* chalcopyrite CuGaSe2 (I-42d), temperature: 300: self-consistent phonons (a learned potential corrected by r2SCAN, on DFT's structure as the potential relaxed it when warm) lowest static phonon frequency in the supercell at 300 K (SCPH, r2SCAN-corrected potential) 36 cm⁻¹, static frequency of the softest cell-doubling mode at 300 K (SCPH, r2SCAN-corrected potential) 52 cm⁻¹, static frequency of the lowest Γ-point optical phonon at 300 K from SCPH with an r2SCAN-corrected potential 62 cm⁻¹, SCPH static frequency of the lowest Γ-point optical mode (if polar) at 300 K with an r2SCAN-corrected MLIP 62 cm⁻¹, degree of anharmonicity at 300 K (SCPH, machine-learned potential corrected to r2SCAN) 0.25, equilibrium volume at 300 K (SCPH, r2SCAN-corrected MLIP) 22.04 Å³ per atom [measured: volume 21.76 Å³/atom (293 K, diffraction)]
* PrNaF4 (P3), temperature: 300: self-consistent phonons (a learned potential corrected by r2SCAN+rVV10, on DFT's structure as the potential relaxed it when warm) lowest static phonon frequency in the supercell at 300 K (SCPH, r2SCAN-corrected potential) 48 cm⁻¹, static frequency of the softest cell-doubling mode at 300 K (SCPH, r2SCAN-corrected potential) 48 cm⁻¹, static frequency of the lowest Γ-point optical phonon at 300 K from SCPH with an r2SCAN-corrected potential 66 cm⁻¹, SCPH static frequency of the lowest Γ-point optical mode (if polar) at 300 K with an r2SCAN-corrected MLIP 66 cm⁻¹, lattice anharmonicity σ at 300 K calculated by SCPH with an r2SCAN+rVV10-corrected machine-learning force field 0.26, equilibrium volume at 300 K (SCPH, r2SCAN-corrected MLIP) 13.50 Å³ per atom